HSE06 gives PdNa2H3 in Cmmm, no. 65 a computed band gap of 2.22 eV.

r2SCAN predicts that Na2MgZnH6 in R-3 has a computed band gap of 1.59 eV.

HSE06 gives Ca2SbN3 in C2/m, no. 12 a computed band gap of 2.32 eV.

HSE06 gives CdCl2 in R-3m, no. 166 a computed band gap of 4.92 eV. In the lab, it shows a band gap of 6.4 eV (single crystal, near-normal-incidence reflectance).

HSE06@PBE gives a (001) slab of CaC2-type BaO2 (3.4 Å film) a computed band gap of 4.38 eV.

HSE06 gives CaH12O6I2 in P321, no. 150 a computed band gap of 4.54 eV.

HSE06 gives In2O in P-3m1, no. 164 a computed band gap of 0.00 eV.

HSE06@PBE gives AlBAs2 in P-4m2, no. 115 (+2% biaxial strain in the (001) plane) a computed band gap of 1.36 eV.

r2SCAN gives SrSi2S5 in I-42d, no. 122 a computed band gap of 3.17 eV.

PBE gives the (110) surface of ZrSiO4 in F-43m (8.8 Å film) a computed band gap of 1.01 eV. Measurements on bulk ZrSiO4 (phase not stated) find a band gap of 6.5 eV.

r2SCAN predicts that ReAlLi2O6 in R3, no. 146 has a computed band gap of 2.50 eV.

r2SCAN predicts that SnAgTm in P63mc, no. 186 (remark: 4f levels left out) has a computed band gap of 0.00 eV.

HSE03 gives B1 ZnSe a computed band gap of 0.00 eV. When ZnSe (phase not stated) is measured, the band gap is 2.7 eV (300 K, direct; zincblende and wurtzite not distinguished).

HSE06 gives SnSi3 in P3m1, no. 156 a computed band gap of 0.68 eV.

r2SCAN+rVV10 gives Ta8TeBr in Amm2, no. 38 a computed band gap of 0.00 eV.

HSE06 gives PdCa2Br6 in C2/m, no. 12 a computed band gap of 1.92 eV.

r2SCAN predicts that ZrNF in P21/c, no. 14 has a computed band gap of 2.57 eV.

HSE06 predicts that a (110) slab of Zn2MgO3 in Cmc21, no. 36 (9.7 Å film) has a computed band gap of 3.47 eV. Experimentally, Zn2MgO3 (alloy, P63mc) has a band gap of 3.99 eV (film, optical transmission).

PBEsol predicts that Al2Zn2La in I4/mmm, no. 139 has a computed band gap of 0.00 eV.

HSE06@PBE gives In4Se3S in P3m1, no. 156 a computed band gap of 1.16 eV.

r2SCAN gives Au3Cu3Ge in R-3m, no. 166 a computed band gap of 0.00 eV.

an optimally tuned hybrid with spin-orbit coupling predicts that LiGaSi2O6 in C2/c has a computed band gap of 8.27 eV.

HSE06 predicts that HgAg2I4 in P-42m, no. 111 has a computed band gap of 2.03 eV. When HgAg2I4 (I-4) is measured, the band gap is 2.45 eV (nanostructure, diffuse reflectance).

PBEsol predicts that cubic TaKO3 (at 6 GPa) has a computed band gap of 2.14 eV. Experimentally, TaKO3 (perovskite, Pm-3m) at ambient pressure has a band gap of 3.5 eV.

DD-r2SCANH with spin-orbit coupling predicts that NbCu3O4 in Cmmm, no. 65 has a computed band gap of 1.26 eV.

HSE06 predicts that AgI in P-6m2, no. 187 has a computed band gap of 1.62 eV. As measured, AgI (wurtzite, P63mc) has a band gap of 2.8 eV (300 K).

HSE06@PBE gives AlBaSiH in P3m1, no. 156 a computed band gap of 1.11 eV.

HSE06+D3(BJ)-ATM gives luzonite AlGa3As4 in P-43m, no. 215 (+1.2% biaxial strain in the (001) plane) a computed band gap of 1.45 eV. In experiments on Ga0.75Al0.25As (alloy, F-43m), the band gap is 1.81 eV (film, 300 K, direct, reflectivity).

PBE+U predicts that Na2Mn2As2O7(AsO4) in C2 has a computed band gap of 0.00 eV.

HSE06 gives TlRb2AsF6 in Fm-3m, no. 225 a computed band gap of 3.42 eV.

DD-r2SCANH with spin-orbit coupling gives AgTiO2F in I4/mcm a computed band gap of 2.88 eV.

r2SCAN gives cadmoselite (CdSe) a computed band gap of 1.09 eV. Experimentally, it has a band gap of 1.7 eV (300 K).